Calculated properties

- monoclinic AuPb (P21/m, #11): LDA (VWN) mean density of states in a window of roughly ±0.2 eV centred on EF 0.411 states/eV per atom, avg. Fermi velocity vF 9.616 10⁵ m/s
- hexagonal tungsten digermanide (P6222, #180): SCAN mean density of states in a window of roughly ±0.2 eV centred on EF 0.195 states/eV per atom
- TaIrCu2 (I4/mmm): HSE06 hybrid DFT mean density of states in a window of roughly ±0.2 eV centred on EF 0.400 states/eV per atom, avg. Fermi velocity vF 5.852 10⁵ m/s
- L12-ordered CrPt3, +1.5% biaxial strain in the (001) plane, other dimensions held: r2SCAN+SOC mean density of states in a window of roughly ±0.2 eV centred on EF 1.260 states/eV per atom, maximum spin magnetic moment on a single atom 3.287 μ_B, magnitude of the largest atomic orbital magnetic moment 0.155 μ_B; vs observed: unstrained CrPt3 (Pm-3m): ordered moment 2.88 μB (for Cr, polarized neutron diffraction)
- hexagonal NbMoIr6 (P-6m2, #187), +0.8% uniaxial strain along [1-100]: DFT-LDA (remark: doubtful: the average over energy may be far from the value at the Fermi level itself, and can even change the other way) mean density of states in a window of roughly ±0.2 eV centred on EF 0.497 states/eV per atom
- tetragonal ScHfP (P4/nmm, #129): DFT (PBEsol) mean density of states in a window of roughly ±0.2 eV centred on EF 0.825 states/eV per atom, G_VRH 60.80 GPa, VRH Young's modulus 156.0 GPa, elastic constant C11 159.3 GPa, elastic constant C12 99.67 GPa, elastic constant C13 81.25 GPa
- PdCoO2 delafossite: DFT (PBEsol) mean density of states in a window of roughly ±0.2 eV centred on EF 0.195 states/eV per atom, avg. Fermi velocity vF 4.393 10⁵ m/s, G_VRH 89.59 GPa, VRH Young's modulus 238.3 GPa, elastic constant C11 332.8 GPa, elastic constant C12 143.8 GPa
- trigonal PtNiCuAl3 (P3m1, #156), +2.4% uniaxial strain along [1-100]: SOGGA11 mean density of states in a window of roughly ±0.2 eV centred on EF 0.271 states/eV per atom, direction-averaged ωp 6.078 eV, orientationally averaged ρλ figure of merit 11.54 10⁻¹⁶ Ω m², stress along the uniaxial loading direction (positive for tension) 2.246 GPa